Calculated properties

At the PET-MAD-S 1.6 (machine-learned potential) level, tetragonal TaAl3 (P4/mmm) shows an atomic volume of 16 Å³ per atom. Measurements on TaAl3 (I4/mmm) find a volume of 15.75 Å³/atom (293 K, diffraction).
According to GFN1-xTB (tight binding), trigonal SiC (P3m1) has an atomic volume of 11 Å³ per atom. In the lab, SiC (R3m) shows a volume of 10.33 Å³/atom (diffraction).
At the DFT (PBEsol) level, hexagonal Au2Ge (P6_3/mmc) shows an atomic volume of 18 Å³ per atom.
At the PET-OMat-S (machine-learned potential) level, TiP-type ZrAs (P63/mmc) (at 8 GPa) shows an atomic volume of 19 Å³ per atom. In experiments on ZrAs (P63/mmc) at ambient pressure, the volume is 20.16 Å³/atom (diffraction).
At the DFT (PBE) level, NbIr3 (Pm-3m) shows an atomic volume of 15 Å³ per atom. In the lab, NbIr3 (Pm-3m) shows a volume of 14.72 Å³/atom (diffraction).
According to r2SCAN+D4, rhombohedral CuTaBr3Cl3 (R3) has an atomic volume of 28 Å³ per atom.
At the DFT-LDA level, tetragonal Ga2AlN3 (I-4m2) shows an atomic volume of 11 Å³ per atom.
According to PET-OMAD-S (machine-learned potential), c-Si (pressure: 4 GPa) has an atomic volume of 19 Å³ per atom. Experiment gives Si (Fd-3m) at ambient pressure a volume of 20.02 Å³/atom (298 K, diffraction).
According to PW91, rock-salt TiN has an atomic volume of 10 Å³ per atom. Experimentally, it has a volume of 9.49 Å³/atom (diffraction).
At the r2SCAN+rVV10 level, PdTe4Se3 (R-3m) shows an atomic volume of 25 Å³ per atom.
At the HSE06+D3 level, trigonal Pb3Sb2Se5Br2 (P-3m1) shows an atomic volume of 28 Å³ per atom.
According to DFT (r2SCAN), orthorhombic NaSCN (Pmn2_1) has an atomic volume of 18 Å³ per atom. Experiment gives NaSCN (Pnma) a volume of 19.36 Å³/atom (diffraction).
According to PBE0, BaSr2F6 (P-62m) has an atomic volume of 16 Å³ per atom.
According to DFT (r2SCAN), monoclinic WRu3Ga2 (C2/m) (spin polarization neglected) has an atomic volume of 14 Å³ per atom.
At the DFT (r2SCAN) level, rhombohedral ZnBe3TeO7 (R3m) shows an atomic volume of 10 Å³ per atom.
At the RPBE level, rhombohedral VWCP (R3m) shows an atomic volume of 12 Å³ per atom.
According to DFT (r2SCAN), cubic PtIn6Ge2O9 (Fm-3m) has an atomic volume of 14 Å³ per atom. In experiments on PtIn6Ge2O9 (Fm-3m), the volume is 14.14 Å³/atom (293 K, diffraction).
According to PET-OMat-S (machine-learned potential), LiBSiO4 (I-4) has an atomic volume of 10 Å³ per atom. Experiment gives it a volume of 9.29 Å³/atom (diffraction).
At the DFT (r2SCAN) level, Rb3ReN3 (C2/m) shows an atomic volume of 22 Å³ per atom.
According to DFT (r2SCAN), Sr2NbMoO6 (Fm-3m) has an atomic volume of 13 Å³ per atom.
At the r2SCAN+D4 level, orthorhombic (N3S4)(NO3) (Fmm2) shows an atomic volume of 17 Å³ per atom. As measured, (N3S4)(NO3) (P21/c) has a volume of 16.30 Å³/atom (diffraction).
According to DFT (r2SCAN), orthorhombic KAlSn (Pnma) has an atomic volume of 28 Å³ per atom.
According to r2SCAN+rVV10, Cd3AsI3 (Pmm2) has an atomic volume of 36 Å³ per atom.
According to DFT (r2SCAN), cubic SrAg (Pm-3m) has an atomic volume of 30 Å³ per atom. In the lab, SrAg (Pnma) shows a volume of 31.64 Å³/atom (diffraction).